Computed values

DFT-r2SCAN run on BaPd2F6 (#139) finished: elastic shear modulus = 23.4 GPa, modulus of elasticity = 63.6 GPa, Poisson ratio = 0.36, mass density = 5.37 g/cm3, bulk modulus (K) = 75.7 GPa, elastic anisotropy index Aᵁ = 2.3
DFT-r2SCAN run on Ti3Ir3Al2 (#123) finished: elastic shear modulus = 104 GPa, modulus of elasticity = 263 GPa
r2SCAN+rVV10 run on Ba6RhN (#12) finished: elastic shear modulus = 7.7 GPa, modulus of elasticity = 19.7 GPa, Poisson ratio = 0.27, mass density = 4.47 g/cm3, bulk modulus (K) = 13.2 GPa, elastic anisotropy index Aᵁ = 1.9
DFT-r2SCAN run on Li2HfV6N9 (#182) finished: elastic shear modulus = 167 GPa, modulus of elasticity = 411 GPa
DFT-r2SCAN run on ScMoMn4 (#216) finished: elastic shear modulus = 65.8 GPa, modulus of elasticity = 158 GPa, Poisson ratio = 0.20, mass density = 6.63 g/cm3, bulk modulus (K) = 88.5 GPa, elastic anisotropy index Aᵁ = 0.02
DFT-r2SCAN run on Cu4Mo5O17 (#2) finished: elastic shear modulus = 33.2 GPa, modulus of elasticity = 88.2 GPa, Poisson ratio = 0.33, mass density = 5.35 g/cm3, bulk modulus (K) = 82.9 GPa, elastic anisotropy index Aᵁ = 0.43
r2SCAN+U run on SrAg3Ni4O12 (#204) finished: elastic shear modulus = 87.6 GPa, modulus of elasticity = 225 GPa, Poisson ratio = 0.28, mass density = 6.85 g/cm3, bulk modulus (K) = 173 GPa, elastic anisotropy index Aᵁ = 0.01
r2SCAN+U run on NaFe4In2SbO12 (#51) finished: elastic shear modulus = 71 GPa, modulus of elasticity = 187 GPa
DFT-r2SCAN run on Ca3Ag4Ga2 (#12) finished: elastic shear modulus = 21.8 GPa, modulus of elasticity = 57.6 GPa, Poisson ratio = 0.32, mass density = 5.63 g/cm3, bulk modulus (K) = 50.4 GPa, elastic anisotropy index Aᵁ = 0.46
DFT-r2SCAN run on BaPtZn (#194) finished: elastic shear modulus = 21.8 GPa, modulus of elasticity = 58.3 GPa, Poisson ratio = 0.33, mass density = 8.45 g/cm3, bulk modulus (K) = 56.0 GPa, elastic anisotropy index Aᵁ = 0.28
r2SCAN+U run on MgMn2O4 (I41/a) finished: elastic shear modulus = 60.2 GPa, modulus of elasticity = 161 GPa, Poisson ratio = 0.33, mass density = 4.35 g/cm3, bulk modulus (K) = 161 GPa, elastic anisotropy index Aᵁ = 1.0; vs expt.: MgMn2O4 (tetragonal spinel, I41/amd): bulk modulus 156 GPa (high-pressure synchrotron powder XRD)
DFT-r2SCAN run on YSb3Se6 (Pm) finished: elastic shear modulus = 11 GPa, modulus of elasticity = 27 GPa
DFT-r2SCAN run on Co2FeSi (Fm-3m) finished: elastic shear modulus = 124 GPa, modulus of elasticity = 315 GPa
DFT-r2SCAN run on beta-Rh2As finished: elastic shear modulus = 44.0 GPa, modulus of elasticity = 123 GPa, Poisson ratio = 0.40, mass density = 10.8 g/cm3, bulk modulus (K) = 202 GPa, elastic anisotropy index Aᵁ = 1.6
DFT-r2SCAN run on V5MoRh2 (#38) finished: elastic shear modulus = 92.3 GPa, modulus of elasticity = 241 GPa, Poisson ratio = 0.31, mass density = 8.50 g/cm3, bulk modulus (K) = 208 GPa, elastic anisotropy index Aᵁ = 0.17
DFT-r2SCAN run on LiCu2VSe4 (P-42m) finished: elastic shear modulus = 12 GPa, modulus of elasticity = 31 GPa
DFT-r2SCAN run on SiPN3 (#4) finished: elastic shear modulus = 117 GPa, modulus of elasticity = 277 GPa, Poisson ratio = 0.19, mass density = 3.00 g/cm3, bulk modulus (K) = 144 GPa, elastic anisotropy index Aᵁ = 0.57
DFT-r2SCAN run on Sc4Ag2ZnAl (#166) finished: elastic shear modulus = 35.4 GPa, modulus of elasticity = 93.2 GPa, Poisson ratio = 0.32, mass density = 5.17 g/cm3, bulk modulus (K) = 85.3 GPa, elastic anisotropy index Aᵁ = 2.5
DFT-r2SCAN run on Ir2Ga5 (C2/c) finished: elastic shear modulus = 69.4 GPa, modulus of elasticity = 175 GPa, Poisson ratio = 0.26, mass density = 10.7 g/cm3, bulk modulus (K) = 119 GPa, elastic anisotropy index Aᵁ = 0.41
r2SCAN+U run on BaFe2Nb4O14 (P-1) finished: elastic shear modulus = 23.5 GPa, modulus of elasticity = 59.8 GPa, Poisson ratio = 0.27, mass density = 3.95 g/cm3, bulk modulus (K) = 34.7 GPa, elastic anisotropy index Aᵁ = 1.9
DFT-r2SCAN run on Lu6Mn23 (Fm-3m) finished: elastic shear modulus = 66.4 GPa, modulus of elasticity = 152 GPa, Poisson ratio = 0.15, mass density = 7.80 g/cm3, bulk modulus (K) = 71.8 GPa, elastic anisotropy index Aᵁ = 0.01
DFT-r2SCAN run on BaZn2AlGe (Imm2) finished: elastic shear modulus = 40.3 GPa, modulus of elasticity = 97.7 GPa, Poisson ratio = 0.21, mass density = 5.60 g/cm3, bulk modulus (K) = 56.2 GPa, elastic anisotropy index Aᵁ = 0.39
DFT-r2SCAN run on Ca2InIrO6 (#14) finished: elastic shear modulus = 67.2 GPa, modulus of elasticity = 177 GPa, Poisson ratio = 0.32, mass density = 6.56 g/cm3, bulk modulus (K) = 161 GPa, elastic anisotropy index Aᵁ = 0.13
DFT-r2SCAN run on GeIrTe (P21/c) finished: elastic shear modulus = 88.3 GPa, modulus of elasticity = 217 GPa, Poisson ratio = 0.23, mass density = 10.7 g/cm3, bulk modulus (K) = 133 GPa, elastic anisotropy index Aᵁ = 0.38